Computed values

We ran HSE06 on the (110) surface of Sr4CaO5 (I4/m) (11.3 Å film) and found that its surface electron affinity is 0.87 eV.

We ran r2SCAN on Zr5CP3 (P63/mcm) and found that its mean Bader charge (Zr) is 1.47 e, its mean Bader charge (C) is -1.93 e and its mean Bader charge (P) is -1.80 e.

When Zn on In's site in ZnInAlO4 (Cmcm) is calculated with r2SCAN with HSE06 band edges (remark: further charges may be stable), the zero phonon line (electron capture at charge 0) is 2.18 eV, the relaxation energy (electron capture at charge 0) is 1.15 eV, the mean phonon energy (electron capture at charge 0) is 56 meV, the lower bound on the Huang Rhys factor (electron capture at charge 0) is 20.6, the classical barrier to nonradiative capture (electron capture at charge 0) is 0.23 eV and the emission peak if radiative (electron capture at charge 0) is 1.03 eV.

When Mo2Tl3KO8 (P-3m1) is calculated with r2SCAN, the mean Bader charge (K) is 0.87 e, the mean Bader charge (Tl) is 0.81 e, the mean Bader charge (Mo) is 2.67 e and the mean Bader charge (O) is -1.08 e.

We ran r2SCAN on wurtzite-stannite Cu2CdGeS4 (Pmn21) (remark: signs depend on the cell's orientation) and found that its piezoelectric stress coefficient (e15) is -0.14 C/m², its piezoelectric stress coefficient (e24) is -0.10 C/m², its piezoelectric stress coefficient (e31) is -0.17 C/m², its piezoelectric stress coefficient (e32) is -0.20 C/m² and its piezoelectric stress coefficient (e33) is 0.30 C/m².

We ran PBEsol on Sb (I4/mmm) and found that its density is 7.682 g/cm³, its mean distance to the nearest neighbour is 3.168 Å, its lattice constant a is 3.168 Å, its lattice constant c is 5.246 Å and its mean distance from the Sb site to its 12 nearest neighbours is 3.355 Å. In experiments on Sb (phase not stated), the density is 6.691 g/cm³ (298 K, compressed).

When Dy2KCl7 (P21/c) is calculated with r2SCAN+rVV10, the bulk over shear modulus is 3.04, the longitudinal sound speed is 2.81 km/s, the transverse sound speed is 1.34 km/s, the mean sound speed is 1.51 km/s, the Debye temperature is 150 K and the minimum lattice thermal conductivity is 0.34 W/(m K).

We ran r2SCAN on BiAuAg (F-43m) and found that its absorption of a small sphere in water (400 to 700 nm) is 10 μm²/μm³ and its absorption of a small sphere in water (700 to 1350 nm) is 11 μm²/μm³.

We ran r2SCAN on InGdO3 (Pnma) and found that its Neel temperature is 3.0 K, its mean field temperature is 4.1 K, its Curie Weiss temperature is -3.4 K, its magnon bandwidth is 0.32 meV and its fastest magnon speed is 0.11 km/s. As measured, InGdO3 (P63cm) has a Néel temperature of 2.1 K (roughly, from the magnetisation) and a Curie-Weiss temperature of -7.41 K (from a Curie–Weiss fit, on a powder).

We ran r2SCAN+rVV10 on the (210) surface of Ga3AlSb4 (P-43m) (ending in half a plane of Ga over 2 Sb) and found that its surface energy is 0.95 J/m².

We ran r2SCAN+U on FeZrF6 (P-1) and found that its Curie Weiss temperature is -4.7 K.

We ran HSE06 on C_O-V_O in monoclinic ZrO2 (P21/c) and found that its transition level above valence band (0/-1) is 4.37 eV, its transition level below conduction band (0/-1) is 0.84 eV, its transition level above valence band (-1/-2) is 4.71 eV and its transition level below conduction band (-1/-2) is 0.50 eV.